First-principles data

Q: What does G0W0@r2SCAN give for Ag2CdSiS4 (Pmn21)?
A: The fast impact-ionisation onset E$_{onset}$ (electrons, G0W0) is 7.4 eV, the G0W0 onset of fast hole-initiated impact ionisation is 7.4 eV, the G0W0 quasiparticle lifetime of electrons 15 eV above the conduction band minimum is 0.68 fs and the calculated E$_{g}$ (G0W0, as used in the ionization rates) is 2.40 eV.
Experimentally, it has a band gap of 2.56 eV (powder, diffuse reflectance).

Q: What does G0W0@r2SCAN give for MgCd$_{7}$Te$_{8}$ (magnesium cadmium telluride) (F-43m, No. 216)?
A: The fast impact-ionisation onset E$_{onset}$ (electrons, G0W0) is 6.49 eV, the calculated E$_{g}$ (G0W0, as used in the ionization rates) is 1.99 eV, the G0W0 onset of fast hole-initiated impact ionisation is 7.7 eV and the G0W0 quasiparticle lifetime of electrons 15 eV above the conduction band minimum is 0.56 fs.